Calculated properties

Pt3Al (space group Fm-3m), at the lattice parameters of Cu3Al | optPBE-vdW | lowest optical-branch frequency at the BZ center (negative for an imaginary mode): 148.4 cm⁻¹
RbK2LaCl6 (space group R3), ε_[0001] = +3%, uniaxial | r2SCAN | lowest optical-branch frequency at the BZ center (negative for an imaginary mode): 51.10 cm⁻¹ | average electronic part of the relative permittivity: 2.305 | zero-frequency electronic refractive index (directional average): 1.518 | refractive index difference n_e − n_o: -0.001
YSc2Ga2N5 (space group R-3m) | PET-OMAD-S (machine-learned potential) | lowest optical-branch frequency at the BZ center (negative for an imaginary mode): 71.94 cm⁻¹ | average lattice thermal conductivity at 300 K: 5.728 W m⁻¹ K⁻¹ | phonon thermal conductivity perpendicular to the c-axis at 300 K: 6.480 W m⁻¹ K⁻¹ | lattice thermal conductivity parallel to c (300 K): 4.223 W m⁻¹ K⁻¹ | mean κ_lat of the monoisotopic crystal at T = 300 K: 5.747 W m⁻¹ K⁻¹
FrScSe2 (space group P63/mmc) | HSE06 | lowest optical-branch frequency at the BZ center (negative for an imaginary mode): 34.75 cm⁻¹
MgSc3O (space group Pm-3m) | LDA | lowest optical-branch frequency at the BZ center (negative for an imaginary mode): 200.2 cm⁻¹
SrRhSi3 (space group I4mm) | PBEsol | lowest optical-branch frequency at the BZ center (negative for an imaginary mode): 142.3 cm⁻¹ | basal-plane ρ_e-ph at 300 K: 27.87 μΩ cm | ρ_c (phonon-limited, 300 K): 23.04 μΩ cm | dimensionless electron–phonon coupling λ_el-ph: 0.482 | average distance an electron travels between collisions at 300 K: 7.083 nm
Li2SrPbSb2 (space group P-3m1) | SevenNet-l3i5 (machine-learned potential) | lowest optical-branch frequency at the BZ center (negative for an imaginary mode): 26.29 cm⁻¹
LiNi5 (space group Cmmm) | MACE-MPA-0 (machine-learned potential) | lowest optical-branch frequency at the BZ center (negative for an imaginary mode): 165.3 cm⁻¹
2H-CuAlO2 (space group P63/mmc), -0.8% biaxial strain in the (10-10) plane | rigid-ion Morse (force field) | lowest optical-branch frequency at the BZ center (negative for an imaginary mode): -99.95 cm⁻¹
SrAuGa3 (space group I4mm) | SevenNet-l3i5 (machine-learned potential) | lowest optical-branch frequency at the BZ center (negative for an imaginary mode): 43.88 cm⁻¹
NbAs (space group P4/nmm) | PBEsol | lowest optical-branch frequency at the BZ center (negative for an imaginary mode): 115.8 cm⁻¹ | basal-plane ρ_e-ph at 300 K: 19.52 μΩ cm | ρ_c (phonon-limited, 300 K): 42.54 μΩ cm | dimensionless electron–phonon coupling λ_el-ph: 0.366 | average distance an electron travels between collisions at 300 K: 7.705 nm; vs expt.: NbAs (I41md): resistivity 35 μΩ cm (single crystal, 300 K, electrical transport)
RuPt (space group R-3m) | r2SCAN | lowest optical-branch frequency at the BZ center (negative for an imaginary mode): 58.20 cm⁻¹
wurtzite CdS, ε_[1-100] = -1.5%, uniaxial | PBEsol | lowest optical-branch frequency at the BZ center (negative for an imaginary mode): 41.25 cm⁻¹ | average lattice thermal conductivity at 300 K: 13.20 W m⁻¹ K⁻¹ | phonon thermal conductivity perpendicular to the c-axis at 300 K: 12.96 W m⁻¹ K⁻¹ | lattice thermal conductivity parallel to c (300 K): 13.69 W m⁻¹ K⁻¹ | mean κ_lat of the monoisotopic crystal at T = 300 K: 13.89 W m⁻¹ K⁻¹; vs expt.: unstrained CdS (P63mc): thermal conductivity 15.9 W/(m K) (287 K); unstrained CdS (greenockite, P63mc): thermal conductivity 14 W/(m K) (in the basal plane); unstrained CdS (wurtzite, P63mc): thermal conductivity 0.2 W/(cm K) (along c)
GaBiSe (space group P21/m) | r²SCAN+D3(BJ) | lowest optical-branch frequency at the BZ center (negative for an imaginary mode): 42.12 cm⁻¹
monoclinic BaBiO3 (space group C2/m) | PBEsol | lowest optical-branch frequency at the BZ center (negative for an imaginary mode): 49.35 cm⁻¹
orthorhombic NiSi (space group Pnma) | PET-OMAD-S (machine-learned potential) | lowest optical-branch frequency at the BZ center (negative for an imaginary mode): 153.4 cm⁻¹